According to PET-OMat-S (machine-learned potential), trigonal Al6P5N (P31m) has a longitudinal sound velocity v_l (polycrystalline) of 8.059 km/s, a polycrystalline shear wave velocity of 4.524 km/s and an elastic Debye temperature θ_D of 565.0 K.
According to PBEsol, orthorhombic B3PAsSb (Imm2) has a longitudinal sound velocity v_l (polycrystalline) of 7.564 km/s, a polycrystalline shear wave velocity of 4.789 km/s and an elastic Debye temperature θ_D of 647.3 K.
At the MACE-MPA-0 (machine-learned potential) level, AuGa2 (Fm-3m) shows a longitudinal sound velocity v_l (polycrystalline) of 3.022 km/s, a polycrystalline shear wave velocity of 1.212 km/s and an elastic Debye temperature θ_D of 150.8 K. In experiments on it, the Debye temperature is 192 K (calorimetric, specific heat at 1.4-4.2 K).
According to PBE, trigonal ordered Na0.5Li2.5Sb (P3m1) has a longitudinal sound velocity v_l (polycrystalline) of 4.263 km/s, a polycrystalline shear wave velocity of 2.611 km/s and an elastic Debye temperature θ_D of 308.7 K.
According to PET-OMAD-S (machine-learned potential), zinc-blende aluminum phosphide (F-43m) has a longitudinal sound velocity v_l (polycrystalline) of 7.711 km/s, a polycrystalline shear wave velocity of 4.267 km/s and an elastic Debye temperature θ_D of 517.4 K. As measured, it has a Debye temperature of 687 K (300 K).
At the PET-OMAD-S (machine-learned potential) level, cubic lutetium dihydride shows a longitudinal sound velocity v_l (polycrystalline) of 5.011 km/s, a polycrystalline shear wave velocity of 3.205 km/s and an elastic Debye temperature θ_D of 482.9 K. Experimentally, it has a Debye temperature of 361 K.
According to PET-OMAD-S (machine-learned potential), Na2Te (Fm-3m) has a longitudinal sound velocity v_l (polycrystalline) of 3.243 km/s, a polycrystalline shear wave velocity of 1.774 km/s and an elastic Debye temperature θ_D of 185.9 K.
According to LDA, L12 Pd3Sn (Pm-3m) has a longitudinal sound velocity v_l (polycrystalline) of 4.932 km/s, a polycrystalline shear wave velocity of 2.433 km/s and an elastic Debye temperature θ_D of 327.8 K.